DFT results

compound	space group	system	method	electron-phonon resistivity at 300 K [μΩ-cm]	expt.
BaPd₅Sn₃ intermetallic	#63	-	DFT-r2SCAN	46	-
Sc₂RuIn intermetallic	#123	-	DFT-r2SCAN	14	-
tantalum titanium vanadium nitride Ta₂TiV₂N₅	#156	-	DFT-r2SCAN	42	-
zirconium gold gallium nitride Zr₄AuGaN₂	#187	-	DFT-PBEsol	51	-
YNiB4	I4/mmm	-	DFT-r2SCAN	33	-
orthorhombic osmium diboride	-	+1% isotropic strain within the (001) plane	DFT-r2SCAN	29	unstrained OsB2 (orthorhombic, Pmmn): resistivity 36 μΩ cm (ceramic, 300 K, four-probe ac resistivity)
Sc₃IrGa₂Al₃ intermetallic	#189	-	DFT-PBEsol	29	-
zirconium titanium silicide ZrTiSi	#129	-	DFT-r2SCAN	39	-
AlB2-type ZrB2	P6/mmm	-	DFT-PBEsol	5	resistivity 9.2 μΩ cm (hexagonal)
Nb3Ge2	P4/mbm	-	DFT-PBEsol	56	-
double perovskite ReMnBa₂O₆	-	-	DFT-PBEsol	100	-
V2SiSb3	P-4m2	on the lattice of Ti2SiSb3	DFT-r2SCAN	86	-
ScZn12	I4/mmm	-	DFT-r2SCAN	11	-
LaScNi4In2	P-6m2	-	DFT-r2SCAN	26	-
Sc₈C₃N	#166	-	DFT-r2SCAN	29	-
TaWIr6	P-6m2	-	DFT-PBEsol	13	-
Li2PdIn	F-43m	-	DFT-r2SCAN	8	-
scandium platinum germanide ScPtGe	#62	-	DFT-r2SCAN	33	-
Co₄Pt₅ intermetallic	#139	-	DFT-PBEsol	8	-